- tetragonal C₂NTi₃ in I4/mmm: r²SCAN+rVV10+SOC volume per atom 9.8 Å3/atom
- triclinic Au₃Cu₃InPd₃Sn₂ in P-1: DFT-PBEsol volume per atom 15.9 Å3/atom
- orthorhombic SrMoO₃ (strontium molybdenum trioxide) in Imma: DFT-r2SCAN volume per atom 12.6 Å3/atom
- cubic Ca₂CoH₆Li in Fm-3m: DFT-r2SCAN volume per atom 9.1 Å3/atom
- hexagonal Co₂Ga₄Hf₃ in P-6: DFT-r2SCAN volume per atom 15.7 Å3/atom
- monoclinic O₇Ru₂Zr in P2₁: r²SCAN+rVV10 volume per atom 11.1 Å3/atom
- K2Cd2SSe2 in C2/m: mBEEF volume per atom 30.6 Å3/atom
- C6H16Cl2N2Pd in Cc: r²SCAN+rVV10 volume per atom 9.2 Å3/atom; vs experiment: volume = 9.48 Å³/atom (100 K, diffraction)
- tetragonal LaNiPRhSb in P4/nmm: DFT-r2SCAN volume per atom 18.8 Å3/atom
- tetragonal Ag₅ScSi in P4/mmm: DFT-PBEsol volume per atom 17.8 Å3/atom
- tetragonal As₂Cr₂Sr in I4/mmm: DFT-r2SCAN volume per atom 20.9 Å3/atom
- cubic Cl₆Fr₂ScTl in Fm-3m: DFT-HSE06 volume per atom 35.1 Å3/atom
- trigonal AsBaHMg in P3m1: DFT-r2SCAN volume per atom 22.5 Å3/atom
- triclinic O₁₁V₂W₂ in P-1, spin-restricted: r²SCAN+U+rVV10 volume per atom 12.8 Å3/atom
- NaAl3O6H2 in R-3m: DFT-r2SCAN volume per atom 8.2 Å3/atom
- tetragonal Cu₂FeSnS₄ (copper iron tin sulphide) in P-42m: DFT-r2SCAN volume per atom 19.7 Å3/atom; vs experiment: volume = 19.84 Å³/atom (diffraction)
- BaAu4Sb2 in R-3m: DFT-PBEsol volume per atom 23.6 Å3/atom
- monoclinic AgScSnTe₃ in P2₁/m: r²SCAN+rVV10 volume per atom 27.9 Å3/atom
- tetragonal ordered In₀.₅Al₀.₅Se in I4/mcm: r²SCAN+rVV10 volume per atom 25.1 Å3/atom
- tetragonal GaIr₄La₂P₃ in P-4m2: DFT-r2SCAN volume per atom 17.3 Å3/atom
- Ca2MnN3 in Cmce: DFT-r2SCAN volume per atom 13.5 Å3/atom
- HfZrWIr in F-43m: DFT-r2SCAN volume per atom 17.8 Å3/atom
- rhombohedral AsK₄PZn in R3m: MACE-MPA-0 (machine-learned potential) volume per atom 35.7 Å3/atom
- trigonal MnO₂S₂Sr₂Zn in P3m1: DFT-r2SCAN volume per atom 19.7 Å3/atom